Calculated properties

amorphous Co60Fe20B20 by r2SCAN (remark: a learned potential made the glass) → vibrational entropy at 300 K 3.01 k_B per atom, zero-point energy 48.2 meV/atom
Sr<sub>2</sub>Si<sub>2</sub>O<sub>5</sub>(OH)<sub>2</sub>·H<sub>2</sub>O (Fdd2, #43) by r2SCAN → isochoric heat capacity (50 K) 38 J/(mol K), isochoric heat capacity (100 K) 102 J/(mol K), isochoric heat capacity (200 K) 181 J/(mol K), isochoric heat capacity (298 K) 229 J/(mol K), isochoric heat capacity (600 K) 309 J/(mol K), isochoric heat capacity (1000 K) 350 J/(mol K)
CaYS<sub>2</sub> (P4/mmm, #123) by r2SCAN → energy above hull 20 meV/atom, cohesive energy 5.37 eV/atom, states at Fermi level 0.28 per eV per atom, unenhanced Sommerfeld coefficient 2.68 mJ/(mol K²), density 3.68 g/cm³
TiRuNiAl (F-43m, #216), with the lattice vectors of TiFeNiAl by PBEsol+DMFT → electronic heat capacity coefficient γ 8.128 mJ/(mol K²)
beryllium silicate (Be2SiO4) (R-3, #148) by r²SCAN, quasi-harmonic to first order, at constant pressure, with the electrons' part, if any → heat capacity at constant pressure at 300 K by r2SCAN 95.9 J/(mol K) [measured: heat capacity 22.341 cal/(mol K) (phenacite, 298 K)]
BaTbAgS<sub>3</sub> (C2/m, #12) by r²SCAN+rVV10 → isochoric heat capacity (50 K) 55.8 J/(mol K), isochoric heat capacity (100 K) 100.2 J/(mol K), isochoric heat capacity (200 K) 132.6 J/(mol K), isochoric heat capacity (298 K) 141.6 J/(mol K), isochoric heat capacity (600 K) 147.6 J/(mol K), isochoric heat capacity (1000 K) 148.8 J/(mol K)
Ru<sub>2</sub>In<sub>2</sub>Ga (P4/mbm, #127) by r2SCAN → energy above hull 74 meV/atom, cohesive energy 4.23 eV/atom, states at Fermi level 0.43 per eV per atom, unenhanced Sommerfeld coefficient 5.10 mJ/(mol K²), density 9.60 g/cm³
Ga<sub>2</sub>Sn (Fd-3m, #227) by r2SCAN → energy above hull 216 meV/atom, cohesive energy 2.76 eV/atom, states at Fermi level 0.45 per eV per atom, unenhanced Sommerfeld coefficient 3.18 mJ/(mol K²), density 6.76 g/cm³, formation energy with spin-orbit coupling 0.220 eV/atom
Ba<sub>2</sub>HgCdPb<sub>2</sub> (P3m1, #156) by r2SCAN → energy above hull 5 meV/atom, cohesive energy 2.50 eV/atom, states at Fermi level 0.08 per eV per atom, unenhanced Sommerfeld coefficient 1.14 mJ/(mol K²), density 8.12 g/cm³, formation energy with spin-orbit coupling -0.662 eV/atom
Fr<sub>2</sub>LiCeBr<sub>6</sub> (Fm-3m, #225) by r²SCAN+U → isochoric heat capacity (50 K) 162 J/(mol K), isochoric heat capacity (100 K) 214 J/(mol K), isochoric heat capacity (200 K) 239 J/(mol K), isochoric heat capacity (298 K) 245 J/(mol K), isochoric heat capacity (600 K) 248 J/(mol K), isochoric heat capacity (1000 K) 249 J/(mol K)
Hf2ZrGa4 (I4/mmm) by r2SCAN → energy above hull 108 meV/atom, cohesive energy 4.77 eV/atom, states at Fermi level 0.49 per eV per atom, unenhanced Sommerfeld coefficient 8.05 mJ/(mol K²), density 9.42 g/cm³, formation energy with spin-orbit coupling -0.513 eV/atom
beta-lithium phosphate (Li3PO4) (Pmn2<sub>1</sub>, #31) by r2SCAN → isochoric heat capacity (50 K) 8.8 J/(mol K), isochoric heat capacity (100 K) 35.2 J/(mol K), isochoric heat capacity (200 K) 92.0 J/(mol K), isochoric heat capacity (298 K) 128.0 J/(mol K), isochoric heat capacity (600 K) 173.6 J/(mol K), isochoric heat capacity (1000 K) 188.8 J/(mol K)
Ti<sub>2</sub>NbFe<sub>9</sub> (R-3m, #166) by r2SCAN → energy above hull 83 meV/atom, cohesive energy 4.85 eV/atom, states at Fermi level 0.56 per eV per atom, unenhanced Sommerfeld coefficient 15.7 mJ/(mol K²), density 7.27 g/cm³
LuOs<sub>2</sub>Si<sub>2</sub> (I4/mmm, #139) by PBEsol → mean linear thermal expansion coefficient at 300 K 6.222 10⁻⁶/K, mean Grüneisen parameter at 300 K 1.556, heat capacity at constant pressure at 300 K 113.00 J/(mol K), entropy at 298.15 K 151.35 J/(mol K)
HfCrIr<sub>6</sub> (P4/mmm, #123) by PBEsol+DMFT → electronic heat capacity coefficient γ 18.472 mJ/(mol K²)
HfCrSi (Pnma, #62) by r2SCAN → vibrational entropy (50 K) 6.0 J/(mol K), vibrational entropy (100 K) 23.4 J/(mol K), vibrational entropy (200 K) 57.3 J/(mol K), vibrational entropy (298 K) 82.5 J/(mol K), vibrational entropy (600 K) 131.7 J/(mol K), vibrational entropy (1000 K) 169.2 J/(mol K)
B2 NiAl (Pm-3m) by PBEsol → mean linear thermal expansion coefficient at 300 K 11.72 10⁻⁶/K, mean Grüneisen parameter at 300 K 1.919, heat capacity at constant pressure at 300 K 45.88 J/(mol K), entropy at 298.15 K 51.30 J/(mol K) [measured: linear thermal expansion coefficient 15.1 10⁻⁶/K (B2 (CsCl type)), heat capacity 45.9 J/(mol K) (300 K), standard entropy 12.93 cal/(mol K) (CsCl type, 298 K)]
HfAg<sub>4</sub>Zn<sub>5</sub> (P4/mmm, #123) by r2SCAN → energy above hull 46 meV/atom, cohesive energy 2.59 eV/atom, states at Fermi level 0.33 per eV per atom, unenhanced Sommerfeld coefficient 7.8 mJ/(mol K²), density 9.75 g/cm³, formation energy with spin-orbit coupling -0.074 eV/atom
Sc<sub>3</sub>Mg<sub>3</sub>PdPt<sub>2</sub> (P-62m, #189) by r2SCAN → energy above hull 14 meV/atom, cohesive energy 4.46 eV/atom, states at Fermi level 0.91 per eV per atom, unenhanced Sommerfeld coefficient 19.35 mJ/(mol K²), density 6.87 g/cm³, formation energy with spin-orbit coupling -0.827 eV/atom
TaNi<sub>7</sub>P<sub>2</sub> (I4/mmm, #139) by r2SCAN → energy above hull 33 meV/atom, cohesive energy 5.16 eV/atom, states at Fermi level 0.76 per eV per atom, unenhanced Sommerfeld coefficient 18.0 mJ/(mol K²), density 9.16 g/cm³, formation energy with spin-orbit coupling -0.431 eV/atom
NiP<sub>4</sub> (C2/m, #12) by r2SCAN → energy above hull 88 meV/atom, cohesive energy 3.82 eV/atom, states at Fermi level 0.52 per eV per atom, unenhanced Sommerfeld coefficient 6.10 mJ/(mol K²), density 3.91 g/cm³
HgBeSe<sub>2</sub> (Pna2<sub>1</sub>, #33) by r2SCAN → isochoric heat capacity (50 K) 34.8 J/(mol K), isochoric heat capacity (100 K) 58.8 J/(mol K), isochoric heat capacity (200 K) 80.4 J/(mol K), isochoric heat capacity (298 K) 89.2 J/(mol K), isochoric heat capacity (600 K) 96.8 J/(mol K), isochoric heat capacity (1000 K) 98.8 J/(mol K)
W<sub>3</sub>Al (Cmmm, #65) by r2SCAN → energy above hull 83 meV/atom, cohesive energy 6.87 eV/atom, states at Fermi level 0.40 per eV per atom, unenhanced Sommerfeld coefficient 3.80 mJ/(mol K²), density 15.41 g/cm³, formation energy with spin-orbit coupling 0.012 eV/atom
PtNi<sub>3</sub>S<sub>6</sub> (R-3, #148), R-3 ordering, 50% unlike pairs by PBEsol+DMFT → electronic heat capacity coefficient γ 17.30 mJ/(mol K²)
Tm<sub>3</sub>Os (Pnma, #62) by r2SCAN (remark: 4f levels left out) → energy above hull 0.0 meV/atom, states at Fermi level 0.61 per eV per atom, unenhanced Sommerfeld coefficient 5.72 mJ/(mol K²), density 11.58 g/cm³, formation energy with spin-orbit coupling -0.368 eV/atom
Ti<sub>6</sub>VZn<sub>5</sub> (Cmmm, #65) by r2SCAN → energy above hull 19 meV/atom, cohesive energy 3.55 eV/atom, states at Fermi level 0.49 per eV per atom, unenhanced Sommerfeld coefficient 13.9 mJ/(mol K²), density 5.96 g/cm³
SrTa<sub>4</sub>S<sub>8</sub> (P-1, #2) by r²SCAN+rVV10 → energy above hull 31 meV/atom, cohesive energy 6.06 eV/atom, states at Fermi level 0.37 per eV per atom, unenhanced Sommerfeld coefficient 11.2 mJ/(mol K²), density 6.79 g/cm³, formation energy with spin-orbit coupling -1.444 eV/atom
dihafnium sulfide (Hf2S) (P6<sub>3</sub>/mmc, #194) by r2SCAN → vibrational entropy (50 K) 9.3 J/(mol K), vibrational entropy (100 K) 32.4 J/(mol K), vibrational entropy (200 K) 71.1 J/(mol K), vibrational entropy (298 K) 97.8 J/(mol K), vibrational entropy (600 K) 147.9 J/(mol K), vibrational entropy (1000 K) 185.7 J/(mol K)
Sc<sub>2</sub>FeAlC (P4/mmm, #123) by PBEsol+DMFT → electronic heat capacity coefficient γ 9.405 mJ/(mol K²)
Fe<sub>2</sub>CoPt<sub>5</sub> (Pbam, #55) by r2SCAN → energy above hull 0.0 meV/atom, cohesive energy 5.60 eV/atom, states at Fermi level 0.47 per eV per atom, unenhanced Sommerfeld coefficient 8.88 mJ/(mol K²), density 16.78 g/cm³, formation energy with spin-orbit coupling -0.279 eV/atom
CaCo<sub>2</sub>Si<sub>2</sub>N (I4/mmm, #139), (1 0 0)-oriented surface, film 5.5 angstroms in thickness by PBEsol+DMFT → electronic heat capacity coefficient γ 20.304 mJ/(mol K²)
amorphous Zn<sub>0.5</sub>Si<sub>0.3</sub>W<sub>0.2</sub>O<sub>1.7</sub> by r²SCAN+rVV10 (remark: a learned potential made the glass) → vibrational entropy at 300 K 2.43 k_B per atom, zero-point energy 78.5 meV/atom